Calculated properties

[r²SCAN+U] SrCo(AsO4)(OH) (space group #19): maximum altermagnetic spin splitting = 0.04 eV, average altermagnetic spin splitting = 0.006 eV, energy gain of the most stable altermagnetic configuration over the lowest non-altermagnetic one = 0.0 meV per magnetic atom
[VASP (PBE)] annealed (633 °C, 350 s) Ge stack of 30 nm with Ga at 1.03×10²⁰ per cm³ atop a substrate with P at 1×10¹⁷ per cm³: active dopant concentration at the surface = 10.3 10¹⁹ cm⁻³
[LDA] ZnGeN2 (space group #166) (remark: without LO-TO splitting): maximum zone-center phonon frequency (no LO-TO splitting) = 643 1/cm [measured: ZnGeN2 (Pna21): highest zone-centre phonon 785.9 cm⁻¹ (single crystal, polarized micro-Raman)]
[PBE] RbGd2F7 (space group P4/mbm): maximum on-site magnetic moment = 6.79 μB, saturation magnetic polarisation Js = 0.00 T, energy change from FM to the most stable non-FM ordering = -1 meV per magnetic atom
[r2SCAN] LiFe2Al3 (space group #47): calculated density = 4.22 g/cm³, cohesive energy = 3.79 eV per atom, DOS at EF = 0.246 per eV per atom
[PBE] Hf4N5 (space group I4/m): ΔHf = -1.6 eV per atom
[r2SCAN] UTa4C2N3 (space group #166) (remark: the magnetic order is undecided): total magnetic moment per atom = 0.0 μB per atom
[r2SCAN] NaSbTeO6 (space group #149): calculated density = 5.06 g/cm³, cohesive energy = 4.01 eV per atom
[PET-OMAD-S (machine-learned potential)] YInSc4Al4N10 (space group #2): V/N = 11 A^3/atom
[r2SCAN] LiCeCo2P2 (space group P-3m1): V/N = 14 A^3/atom
[r²SCAN+rVV10] EuFe2PAs (space group I4mm), -1.6% uniaxial strain along [100]: computed bandgap = 0.0 eV
[HSE06] KMgH2F (space group #123): computed smallest direct band-gap energy Eg,dir = 4.92 eV
[PBEsol] Ni3Pb2O2 (space group #166): c33 = 71.58 GPa, c44 = 32.16 GPa, Poisson's ratio (Hill) = 0.289, isotropic aggregate VP = 3.237 km s⁻¹, transverse wave speed cT in a polycrystalline solid = 1.762 km s⁻¹, Debye temperature (elastic) = 234.5 K
[r2SCAN] A15 Ta3Si (space group #223): computed bandgap = 0.0 eV [measured: band gap 0 eV (A15, a metal, no gap)]
[r2SCAN] Na11Bi4 (space group #215): calculated density = 4.05 g/cm³, energy above the convex hull of competing phases = 45 meV atom⁻¹, cohesive energy = 1.85 eV per atom, DOS at EF = 0.56 per eV per atom
[PBEsol] Ta2ZrC3 (space group #139): bulk modulus K = 306 GPa